First-principles data

r2SCAN meta-GGA run on Sc2PdZn intermetallic (space group Fm-3m, #225) finished: states at the Fermi level = 0.56 per eV per atom
DFT (PBEsol) run on Cd2PtAg intermetallic (space group P4/mmm, #123) finished: volume = 17 Å³ per atom
r²SCAN+rVV10 run on BiGaO3(001) [Pcca]/lanthanum aluminate (100) [Pm-3m] stack finished: work of separation = 1.70 J/m², shortest distance across = 1.94 Å, interface dipole = 1.52 eV
r²SCAN+rVV10 run on SrAsSe3 (space group P21/c) finished: distance to the next valence band = 0.00 eV
r²SCAN + spin-orbit coupling run on Ba3SnTeS4 (space group Cmcm), holes finished: Seebeck coefficient at 900 K (doping 1e+18 per cm³) = 750 μV/K, Seebeck coefficient at 900 K (doping 1e+19 per cm³) = 552 μV/K, Seebeck coefficient at 900 K (doping 1e+20 per cm³) = 353 μV/K, Seebeck coefficient at 900 K (doping 1e+21 per cm³) = 155 μV/K
r²SCAN shifted to the HSE06 gap run on Rb2CuAuH6 (space group I4/mmm) finished: theoretical onset above band gap = 0.03 eV, onset of direct absorption at 10 per μm = 2.62 eV, direct absorption at 589 nm = 0.00 per μm, efficiency of an ideal solar cell 0.5 μm thick by direct absorption = 11.0 %
r2SCAN meta-GGA run on NaZn2GaSe4 (sodium zinc gallium selenide) (space group I-42m, #121) finished: density = 4.55 g/cm³, energy above competing phases = 48 meV/atom, cohesive energy = 3.01 eV/atom
r²SCAN+U run on La2FeGaO6 (lanthanum iron gallium oxide) (space group P2_1/c, #14) finished: volume = 12 Å³ per atom
r2SCAN meta-GGA run on Ta2FePtSn2 (space group I-42d), at 300 K finished: frequency below which heat is carried in 100 nm grains (50%) = 71 cm-1, frequency below which heat is carried in 100 nm grains (90%) = 140 cm-1
r²SCAN+U run on La3MoO6 (lanthanum molybdenum oxide) (space group R-3, #148) finished: highest mode slope = 5.0 cm-1/GPa, highest mode Gruneisen parameter = 1.03, least Gruneisen parameter of modes from 50 cm-1 = -0.8, bulk modulus = 116 GPa
r2SCAN meta-GGA run on Ti10FeAs5 (space group I422) finished: states at the Fermi level = 0.65 per eV per atom
r²SCAN+rVV10 with HSE06 band edges run on vertical zirconium trisulfide/hafnium nitride bromide heterostructure of monolayers (remark: this method failed a lab check: barrier for holes) finished: hole barrier from the lower sheet into the upper = -0.366 eV
r2SCAN meta-GGA run on Ni6GeSb (space group P4/mmm) finished: plasma frequency = 3.08 eV, rms Fermi velocity = 3.11 ×10⁵ m/s, resistivity times mean free path = 17.2 ×10⁻¹⁶ Ω m², lowest plasma frequency = 2.76 eV, highest plasma frequency = 3.23 eV, resistivity times mean free path along best axis = 15.7 ×10⁻¹⁶ Ω m²
revPBE+D3 run on BaCrO4 (space group Pnma) finished: elastic constant C33 = 89.6 GPa, elastic constant C44 = 0.5 GPa, elastic constant C66 = 13.2 GPa
r²SCAN+U run on NiMnSc2O6 (nickel manganese scandium oxide) (space group P2_1/c, #14) finished: energy above hull = 22 meV/atom, density = 5.05 g/cm³
HSE06 hybrid DFT run on amorphous Sc2O3, interstitial C (remark: this method failed its lab check; a learned potential made the glass) finished: standard deviation over sites of the transition level above valence band (-3/-4) = 0.32 eV, standard deviation over sites of the transition level above valence band (+4/+2) = 0.24 eV, standard deviation over sites of the transition level above valence band (+2/0) = 0.15 eV, standard deviation over sites of the transition level above valence band (+1/-1) = 0.25 eV, standard deviation over sites of the transition level above valence band (0/-2) = 0.36 eV, standard deviation over sites of the transition level above valence band (-2/-4) = 0.19 eV
PBEsol ΔSCF, scaled to measurement run on BaCaSiO4 (space group Pnma, #62) finished: estimated energy of Ce³⁺'s lowest 4f-5d absorption = 3.26 eV
r²SCAN+U run on CoRuAsO6 (space group P-31c, #163) finished: energy above hull = 32 meV/atom, density = 5.89 g/cm³
HSE06 hybrid DFT run on rutile SnO2, N_O-H_i pair finished: binding energy (positive if they attract) (N_O(+1) + H_i(+1) → N_O–H_i(+2)) = 0.26 eV, binding energy (positive if they attract) (N_O(0) + H_i(+1) → N_O–H_i(+1)) = 0.08 eV, binding energy (positive if they attract) (N_O(-1) + H_i(+1) → N_O–H_i(0)) = 1.94 eV
r2SCAN meta-GGA run on BaAu intermetallic (space group Pnma, #62) finished: resistivity times mean free path along worst axis = 30.9 ×10⁻¹⁶ Ω m²
r²SCAN + spin-orbit coupling run on Ba2TeSe (space group R-3m), electrons finished: Seebeck coefficient at 600 K (doping 1e+18 per cm³) = -584 μV/K, Seebeck coefficient at 600 K (doping 1e+19 per cm³) = -387 μV/K, Seebeck coefficient at 600 K (doping 1e+20 per cm³) = -198 μV/K, Seebeck coefficient at 600 K (doping 1e+21 per cm³) = -62 μV/K
r2SCAN meta-GGA run on ScAgZrSe4 (scandium silver zirconium selenide) (space group Imma, #74) finished: mean electron mass = 0.27 electron masses
r2SCAN meta-GGA run on CoSbSe (space group P2_13, #198) finished: electrons per atom (filled shells, Co 3d) = 7.9, band centre from the valence band top (filled shells, Co 3d) = -1.24 eV, electrons per atom (filled shells, Sb 5s) = 1.7, band centre from the valence band top (filled shells, Sb 5s) = -8.93 eV, electrons per atom (filled shells, Sb 5p) = 3.1, band centre from the valence band top (filled shells, Sb 5p) = -3.06 eV
r²SCAN+rVV10 run on AuInZrO5 (gold indium zirconium oxide) (space group P42_12, #90), no spin finished: density = 8.77 g/cm³, cohesive energy = 5.33 eV/atom